Calculated properties

Ca2TiIr4Ge3 in P-4m2 by DFT-r2SCAN => electric field gradient V_zz at Ca 0.51 ×10²¹ V/m², η_Q(Ca) 0.52, Ca quadrupolar coupling constant C_Q (absolute value) 0.500 MHz, highest Ca NQR frequency 0.104 MHz, electric field gradient V_zz at Ti -0.04 ×10²¹ V/m²
IrGeAs in P2_1/c, no. 14 by DFT-r2SCAN => iridium 5d density of states at the Fermi energy per eV per iridium atom 0.033, germanium 4s density of states at the Fermi energy per eV per germanium atom 0.002, germanium 4p density of states at the Fermi energy per eV per germanium atom 0.022, arsenic 4s density of states at the Fermi energy per eV per arsenic atom 0.001, arsenic 4p density of states at the Fermi energy per eV per arsenic atom 0.029
Al4InSb5 in Imm2, no. 44, (010)-oriented surface, AlSb-terminated, with AlSb, AlSb and AlSb beneath and, on the other side, InSb-terminated, with AlSb beneath by r²SCAN+rVV10 => surface energy γ̄ (mean of top and bottom surfaces) 0.68 J/m^2, unoccupied surface-state depth (E_c − E_ss) 0.51 eV, average tensile surface stress (τ_11 + τ_22)/2 0.5 N/m
Cs5SbO in Immm, no. 71 by DFT-HSE06 => theoretical direct gap E_g^dir 0.97 eV, theoretical band gap with SOC 0.89 eV, theoretical minimum direct band gap with spin-orbit coupling 0.91 eV
FeLaSr2O6 in Fm-3m, no. 225, keeping the Ba2LaFeO6 lattice by DFT-HSE06 (remark: doubtful: two programs disagree under PBEsol) => lowest zone-centre optic mode frequency (negative when imaginary) -144.7 cm⁻¹
CV2 in P-3m1, no. 164 by HISS => volume 10.3 Å3/atom; vs expt.: CV2 (Pbcn): volume 10.99 Å³/atom (diffraction)
TmCsS2 in R-3m, no. 166, interstitial Cs (Cs(i)) by r²SCAN+rVV10 with HSE06 band edges (remark: 4f levels left out) => (+/0) charge transition level above the VBM 2.95 eV, (+/0) charge transition level below the CBM 0.05 eV
ReAg2KBr8 in P-1, no. 2 by r²SCAN+rVV10 => electric field gradient V_zz at K -1.70 ×10²¹ V/m², η_Q(K) 0.26, K quadrupolar coupling constant C_Q (absolute value) 2.49 MHz, highest K NQR frequency 1.26 MHz, electric field gradient V_zz at Ag -4.49 ×10²¹ V/m², η_Q(Ag) 0.40
Ca3Ag2Sn3 in Cmcm by DFT-r2SCAN => interband part of Im ε(ω) at a photon energy of 3 eV 10, interband part of Im ε(ω) at a photon energy of 5 eV 5.3
Al4In2As3Sb3 in P1, no. 1, Sn substituting for As (Sn(As)) (next to 3 Al and 1 In), 1 out of 6 by DFT-r2SCAN => ΔE_sub 1.68 eV
Y3Li4SbSe8 in R-3m, no. 166 by DFT-HSE06 => theoretical band gap with SOC 2.09 eV
Ga2CaP2 in P6_3/mmc, no. 194 by DFT-r2SCAN => bulk modulus B_0 72 GPa
AgPt5Fe4 in P4/mmm, no. 123 by DFT-r2SCAN => DOS at E_F 0.63 per eV per atom
PtGe3P2 in P1 by DFT-r2SCAN => Pugh ratio (K/G) 1.47, speed of longitudinal sound waves 5.55 km s⁻¹, shear sound velocity 3.32 km s⁻¹, mean sound velocity v_m 3.67 km s⁻¹, Debye temperature 413 K, minimal lattice thermal conductivity (k_min) 0.97 W/m-K
SrNi3 in R-3m by DFT-HSE06 => lowest zone-centre optic mode frequency (negative when imaginary) -116.7 cm⁻¹
AuPtScMg in F-43m, no. 216, (110)-oriented surface, 9.2 Å slab by DFT-HSE06 (remark: doubtful: it includes the strain energy of another functional's geometry) => γ_surf 1.16 J/m^2